Calculated properties

## glassy Mo50Nb32Ni18
DFT (r2SCAN) results
remark: a learned potential made the glass; some cells are partly ordered; not converged
thermopower at 300 K: 2.5 μV/K

## tetragonal Ru2 Si1 Ta1 (space group #123)
DFT (r2SCAN) results
density of states within about 0.2 eV of the Fermi level: 0.607 states/eV per atom
mean Fermi velocity: 4.772 10⁵ m/s

## tetragonal Cu6 Ge1 Mg1 (space group #123)
PET-OMat-S (machine-learned potential) results
bulk modulus: 114 GPa

## monoclinic C8H8CuN14O4 (space group #14)
hybrid DFT (HSE06) results
calculated least direct gap: 4.40 eV

## rhombohedral Na2 O6 Te1 Ti1 (space group #148), neutral Ti-on-Te antisite (Ti(Te)), 40-atom cell
DD-RSH-CAM results
remark: doubtful
net spin moment of the cell: 2 μB

## CsMgP (space group P4/nmm)
r2SCAN+rVV10 results
volume: 28.4 Å³ per atom

## monoclinic F6 Hg1 Li2 Ni1 (space group #14)
r2SCAN+U shifted to the HSE06 gap results
refractive index at 589 nm (at 19° from c): 1.59
refractive index at 589 nm (at 14° from a): 1.62
refractive index at 589 nm (along b): 1.63

## CrPd5S (space group P4/mmm)
DFT (r2SCAN) results
log moment slope with log volume: 0.36
hydrostatic bulk modulus: 157 GPa

## L12 Fe3Pt
HSEsol results
volume: 13.1 Å³ per atom
experiment: volume = 12.97 Å³/atom (diffraction)

## keithconnite (Pd20Te7)
DFT (r2SCAN) results
mean on site force constant (Pd): 82 N/m
mean on site force constant (Te): 125 N/m

## Li4AlOsO6 (space group C2)
r2SCAN shifted to the HSE06 gap results
refractive index at long wavelengths: 2.02
electronic permittivity: 4.09
refractive index at 589 nm: 2.10
birefringence at long wavelengths: 0.136
birefringence at 589 nm: 0.186
Abbe number: 12

## trigonal Cl6 K1 Mg1 Sm1 (space group #163)
r2SCAN+rVV10 shifted to the HSE06 gap results
remark: 4f levels left out
onset of direct absorption at 1 per μm: 6.57 eV
calculated onset above band gap: 0.10 eV
onset of direct absorption at 10 per μm: 6.70 eV
direct absorption at 589 nm: 0.00 per μm
efficiency of an ideal solar cell 0.5 μm thick by direct absorption: 0.0 %

## orthorhombic Al3 Au2 Hf1 Pt1 Zr2 (space group #38)
r2SCAN-L results
remark: doubtful: it includes the strain energy of another functional's geometry
energy of formation: -0.76 eV per atom

## TiN (001)–InTaO4 (−111) interface
r2SCAN+rVV10 with HSE06 band edges results
electron barrier: 1.68 eV

## orthorhombic Au2 O7 Se2 (space group #32), Li at an interstitial site (Li(i)), in equilibrium with the phases into which the crystal would decompose
r2SCAN+rVV10 with HSE06 band edges results
remark: further charges may be stable
formation energy with Fermi level in mid gap: 1.04 eV

## tetragonal Bi1 Ca1 Hf1 (space group #129)
r2SCAN+rVV10 results
volume: 27.0 Å³ per atom